[GGA-PBEsol] NaLi2Co3O6 (C2/m) (remark: doubtful): reciprocal of the direction-averaged inverse hole effective mass = 4.631 m_e
[GGA-PBEsol] wurtzite zinc(II) sulfide (remark: without LO-TO splitting): highest optical phonon frequency at Γ = 337 cm^-1; vs expt.: ZnS (F-43m): highest zone-centre phonon = 277.5 cm⁻¹ (16 K, Raman scattering)
[r²SCAN, averaged at 300 K] SrTiN2 (P4/nmm): average effective mass of holes = 0.60 m_e
[B3LYP] Na2La2Sn3O10 (#139): theoretical direct band gap = 3.788 eV
[GGA-PBEsol] Rb2K7(BH4)2 (I-4m2): mean atomic volume = 34.9 Å³ per atom
[PBEsol0] Rb2ICl (#123): theoretical band-gap energy = 5.87 eV
[HSE06@PBE] NaNbSe2 (#194): theoretical band-gap energy = 0.84 eV
[r²SCAN+rVV10] Cs2PdI6 (#139): mean atomic volume = 40.2 Å³ per atom